DFT results

## Mg/GaP(110) stack
r²SCAN with HSE06 band edges results
remark: this method failed a lab check: a barrier's change between two contacts on one III–V crystal; this method failed a lab check: a barrier's change between two nitrides or other such compounds on Si or Ge
Schottky barrier to the conduction band: 1.23 eV
Schottky barrier to the valence band: 1.01 eV
measured: Mg on GaP: Schottky barrier for electrons 1.04 eV (300 K, n-type, highest reported value)

## BaPdSb (space group #187), (101̄0)-oriented surface, Pd-terminated, with Sb beneath and, on the other side, Ba-terminated, with Sb beneath
r²SCAN+rVV10 results
mean specific surface energy: 1.02 J/m2
mean direction-averaged surface stress (tensile positive): -0.2 N/m

## samarium monoaluminate perovskite
rev-vdW-DF2 results
average volume per atom: 11 Å³/atom
measured: volume 10.46 Å³/atom (diffraction)

## Co₂FeGd₂ (space group #71)
DFT (r2SCAN) results
magnetisation μ0M: 1.38 T
spin polarization ratio at the Fermi level: 48 %

## Cd₄LaY (space group #216)
HSE03 results
theoretical band gap Eg: 0.0 eV

## tetragonal Sn(110)/orthorhombic Ag₂SiO₃(011) contact
r²SCAN+rVV10 with HSE06 band edges results
remark: this method failed a lab check: a barrier's change between two metals on one substrate
Schottky barrier to the conduction band: 0.33 eV
Schottky barrier to the valence band: 1.69 eV

## Sr2NiSbO6 (space group I4/m)
hybrid DFT (HSE06) results
maximum magnitude of the atomic-sphere moment μ(Ni): 1.00 Bohr magnetons

## Ag₂O₄SiZn (space group #7)
hybrid DFT (HSE06) results
theoretical max. energy gap near EF: 2.236 eV
theoretical HOMO-LUMO gap: 2.236 eV

## Bi₂ErNa₃Se₆ (space group #12)
r²SCAN+rVV10 results
energy spacing of the two uppermost valence bands: 0.51 eV

## Br₃InTl (space group #14)
hybrid DFT (HSE06) results
theoretical band gap Eg: 3.6 eV

## PuRb₂Se₄Zr (space group #10)
r²SCAN+rVV10 results
Bader volume averaged over Rb sites: 27.7 Å³
Bader volume averaged over Pu sites: 21.9 Å³
Bader volume averaged over Zr sites: 15.1 Å³
Bader volume averaged over Se sites: 35.4 Å³

## Br₈Cs₃KMn₂ (space group #164)
r²SCAN+U+rVV10 results
energy above the hull (EAH): 69 meV per atom
theoretical density: 3.61 g/cm3

## La2Sb (space group P4/nmm), neutral La vacancy (5-fold site), 24-atom cell
hybrid DFT (HSE06) results
electronic DOS in a window of about ±0.4 eV centered on the Fermi energy: 0.814 states/eV per atom

## CTh₂ (space group #166)
r²SCAN+D4 results
average volume per atom: 25 Å³/atom

## wurtzite cadmium monosulfide, +1% uniaxial strain parallel to [0001]
DFT-PBEsol results
lowest optical phonon frequency at Γ (imaginary shown as negative): 42.38 1/cm
orientation-averaged phonon thermal conductivity at 300 K: 14.83 W/mK
κph(300 K) perpendicular to the c axis: 14.36 W/mK
c-axis component of the lattice thermal conductivity tensor at 300 K: 15.76 W/mK
κl,avg (300 K, no isotope scattering): 15.60 W/mK
measured: unstrained CdS (P63mc): thermal conductivity 20 W/(m K) (300 K, approximate); unstrained CdS (greenockite, P63mc): thermal conductivity 14 W/(m K) (in the basal plane), thermal conductivity 16 W/(m K) (along c)

## film of tetragonal In(001) on cubic AgI(100)
r²SCAN+rVV10 results
remark: this method failed a lab check: work of separation
work of separation (WoS): 0.477 J/m2

## As₂InK₂Na (space group #72)
HSE06 + spin-orbit coupling results
Seebeck coefficient at zero doping and T = 900 K: -655 uV/K

## AsCuSr (space group #194), Sr_Cu, optimal growth conditions for forming the defect
r²SCAN with HSE06 band edges results
ΔHf (EF = E_VBM + Eg/2): 2.94 eV

## Au₃CuY₄ (space group #25)
DFT (r2SCAN) results
theoretical band gap Eg: 0.0 eV

## GeS₃Y₄ (space group #139)
r²SCAN+rVV10 results
ΔHf: -2.1 eV atom⁻¹

## MgO₈Zn₇ (space group #216), (110)-oriented surface
DFT (r2SCAN) results
E_surf: 1.2 J/m2

## CdCON₂H₄Cl₂ (space group #2)
r²SCAN+rVV10 results
⟨q_Bader⟩(Cd): 1.26 e
⟨q_Bader⟩(C): 2.04 e
⟨q_Bader⟩(O): -1.28 e
⟨q_Bader⟩(N): -1.30 e
⟨q_Bader⟩(H): 0.47 e
⟨q_Bader⟩(Cl): -0.65 e

## MgCo6As4 (space group P-6m2)
DFT (r2SCAN) results
unscreened plasma frequency: 1.45 eV
root-mean-square Fermi velocity: 2.00 ×10⁵ m/s
bulk resistivity × electron mean free path: 50.0 ×10⁻¹⁶ Ω m²
minimum plasma frequency: 0.79 eV
largest intraband plasma frequency: 2.25 eV
resistivity × MFP along the best axis: 22.0 ×10⁻¹⁶ Ω m²

## In2AlGaB2N6 (space group P1)
DFT-PBEsol results
average volume per atom: 11 Å³/atom

## AuGaNb (space group #11)
DFT (r2SCAN) results
magnitude of CQ(Ga): 26.3 MHz
position of the highest-frequency peak in the gallium NQR spectrum: 14.1 MHz

## CeCuSi (space group #194)
hybrid DFT (HSE06) results
average volume per atom: 21 Å³/atom
measured: volume 20.44 Å³/atom (diffraction)

## InPd (space group #191)
DFT-PBEsol results
room-temperature resistivity: 9 μΩ·cm

## HfHSeBr (space group R3m)
r²SCAN+rVV10 results
theoretical band gap Eg: 2.2 eV

## BiCa₂O₄ (space group #227), (110)-oriented surface, terminated by a half-occupied layer of CaO₂, with CaBiO₂ beneath, from the bulk band edges
DFT (r2SCAN) results
surface EA: 4.4 eV

## Cu₂Sc (space group #139)
HSE06+D3 results
ΔHf: -0.3 eV atom⁻¹

## Cl₆Cs₂NaNi (space group #164)
DFT (r2SCAN) results
Curie temperature: 101 K
mean-field transition temperature TMF: 210 K
Curie–Weiss θ: 210 K
magnon bandwidth: 164 meV

## InPSi₄ (space group #5)
DFT (r2SCAN) results
ΔHf: 0.2 eV atom⁻¹